Calculated properties

With r²SCAN, we obtain for Sr2Ag12Ga5 (space group No. 166) an imaginary dielectric function ε2 (interband only) at 3 eV of 6.5 and an imaginary dielectric function ε2 (interband only) at 5 eV of 4.3.
With HSE06, we obtain for β-beryllium oxide a computed Eg of 9.10 eV. In experiments on BeO (wurtzite, P63mc), the band gap is 10.6 eV.